DFT results

DFT-r2SCAN gives Ru-99 Moessbauer spectrometry of HoRuSi in Pnma, orthorhombic a Ru IS vs. Ru metal of -0.23 mm/s, a Ru quadrupole coupling constant of 0.52 mm/s, a Vzz(Ru) of 6.73 ×10²¹ V/m² and a ηQ(Ru) of 0.19.
r²SCAN with HSE06 band edges gives V_Zn in Zn4B6O13 in I-43m, cubic (in the growth limit that most favours this defect) an E_form at the VBM (q = +2) of 2.02 eV, an E_form at the VBM (q = +1) of 2.73 eV, an E_form at the VBM (q = 0) of 4.15 eV, an E_form at the VBM (q = -1) of 5.17 eV and an E_form at the VBM (q = -2) of 7.80 eV.
DFT-r2SCAN predicts that LaYMgGa in F-43m has an interband imaginary permittivity ε″ at 0.5 eV of 9.3, an interband imaginary permittivity ε″ at 0.75 eV of 33, an interband imaginary permittivity ε″ at 1 eV of 32, an interband imaginary permittivity ε″ at 1.25 eV of 29, an interband imaginary permittivity ε″ at 1.5 eV of 29 and an interband imaginary permittivity ε″ at 2 eV of 26.
r²SCAN+rVV10 gives Bi2Te3 in C2/m, monoclinic a me* at 8° from a of 0.072 m₀, an effective electron mass in the b direction of 0.19 m₀ and an effective mass of electrons at an angle of 8° to the normal of the ab plane of 0.90 m₀. Experimentally, Bi2Te3 (rhombohedral tetradymite, R-3m) has an electron mass of 0.06 m_e (in the basal plane, quantum oscillations).
DFT-r2SCAN predicts that PbYAgF6 in P-31c has a CBM effective mass of 0.83 m₀.
DFT-HSE06 gives CmOCl in P4/nmm, tetragonal a calculated electronic band gap of 5.33 eV.
DFT-r2SCAN predicts that SrCu2AlSi in Imm2 has a 450 nm reflectance of 53 %, a 550 nm reflectance of 50 %, a 633 nm reflectance of 46 % and a 650 nm reflectance of 47 %.
DFT-r2SCAN predicts that a BiNiTeO6(10-12) slab in P-31c, trigonal (outermost layer 2 O, subsurface 2 O and NiTe, from the bulk band edges) has a valence band maximum below the vacuum level of 6.66 eV.